MoAl5 [P6322]
functional: PET-OMAD-S (machine-learned potential)
bulk modulus B: 127 GPa

GaAs, doped with 10^16 cm⁻³ Cd, grown at 850 °C with anion share 0.45
functional: r2SCAN
log10 of the p-type carrier density in 1/cm³: 16.01
decimal logarithm of the solubility in atoms per cubic centimetre: 19.72
solute supersaturation Δμ: -1.20 eV

magnesium germanium phosphide [Pna21]
functional: HSE06
computed energy gap: 2.13 eV
expt.: MgGeP2 (sphalerite, F-43m): band gap 2.0 eV

AlSe, sheet, on the lattice of GaSe
functional: r2SCAN+SOC
computed direct band gap: 2.977 eV

ordered W0.5Mo0.5N [Pmm2]
functional: PBEsol
Poisson's ratio (Voigt–Reuss–Hill average): 0.312
longitudinal wave speed c_L in a polycrystal: 6.902 km s⁻¹
isotropic aggregate V_S: 3.610 km s⁻¹
elastic-constant Debye temperature T_D: 558.2 K

W3ReC3 [P3m1], ion: Cu, by: interstitial
functional: the learned potential PET-MAD (on structures that it relaxed and DFT didn't)
Cu interstitial migration barrier (MLIP): 0.95 eV

Hf5Pd4Au2Sn6 [Cm]
functional: r2SCAN
crystallographic density D_x: 10.48 g/cc
crystal binding energy relative to isolated atoms: 4.96 eV/atom
electronic density of states at the Fermi level N(E_F): 0.502 per eV per atom

ordered BiSbS1.5Te1.5 [Cm], two-dimensional structure, number of layers: 1
functional: PBE+D3(BJ)
cleaving energy: 0.39 J m-2

β-magnesium pyrophosphate [C2/m]
functional: r2SCAN
crystallographic density D_x: 3.17 g/cc
ΔE vs. competing phases: -20 meV atom⁻¹
crystal binding energy relative to isolated atoms: 5.49 eV/atom
expt.: Mg2P2O7 (monoclinic, P21/c): density 3.06 g/cm³

LaMgIn [P-62m]
functional: r2SCAN
crystallographic density D_x: 5.36 g/cc
crystal binding energy relative to isolated atoms: 3.22 eV/atom
electronic density of states at the Fermi level N(E_F): 0.136 per eV per atom

dicalcium silicate [Pna21]
functional: r2SCAN
volume: 12.9 Å3/atom
expt.: Ca2SiO4 (P21/c): volume 12.24 Å³/atom (diffraction)

Cd2Ga5As5I4 [Imm2]
functional: HSE06
computed smallest direct gap: 0.74 eV

ordered In0.75Ga0.25As [P-4m2]
functional: PET-OMAD-S (machine-learned potential)
isotropic shear modulus μ (Hill approximation): 25.61 GPa
E_Hill: 66.26 GPa
elastic stiffness coefficient c11: 92.73 GPa
elastic stiffness coefficient c12: 23.44 GPa
elastic stiffness coefficient c13: 43.36 GPa
elastic stiffness coefficient c33: 76.34 GPa

Po3TeO9 [R-3]
functional: r2SCAN+rVV10
E_f: -1.11 eV/atom

Zr4CN3 [Pm-3m]
functional: isotropic Eliashberg theory in PBEsol
isotropic Migdal–Eliashberg critical temperature: 3.7 K

cobalt chloride [P-3m1]
functional: r2SCAN+rVV10
volume: 20.4 Å3/atom
expt.: CoCl2 (R-3m): volume 21.09 Å³/atom (diffraction)

SnSrTi2O6 [P4mm]
functional: LAK
computed direct band gap: 2.618 eV

HfWN [P4/nmm]
functional: r2SCAN
E_f: -1.21 eV/atom

cubic barium fluoride [Fm-3m], 7.5 GPa
functional: PBE
m_e*: 0.47 m_0

Co8Ni3Cu3 [P-6m2]
functional: PBEsol+DMFT at 600 K with a fixed double counting, paramagnetic
PM-state E_gap (DMFT): 0.0 eV
DMFT mass renormalization: 2.1
DMFT Sommerfeld coefficient C_el/T per formula unit: 170.2 mJ/(mol K²)
maximum DMFT instantaneous local moment √⟨m_z²⟩: 1.62 μB
maximum persistent local magnetic moment along one axis in the paramagnetic state (DMFT): 0.8 μB

ScBeB [P63/mmc]
functional: r2SCAN
crystallographic density D_x: 3.08 g/cc
ΔE vs. competing phases: 136 meV atom⁻¹
electronic density of states at the Fermi level N(E_F): 0.36 per eV per atom

ordered In0.75Ga0.25Se0.5S0.5 [P3m1]
functional: r2SCAN+D3(BJ)
computed widest gap in the density of states around E_F: 0.996 eV
computed E_LUMO − E_HOMO: 0.996 eV

platinum dialuminide [P-3m1]
functional: r2SCAN
volume: 15.3 Å3/atom
expt.: PtAl2 (Fm-3m): volume 17.20 Å³/atom (diffraction)

fcc tin (111), 10.9 Å slab
functional: PBEsol
mean density of states in a window of roughly ±0.2 eV centred on E_F: 0.550 states/eV per atom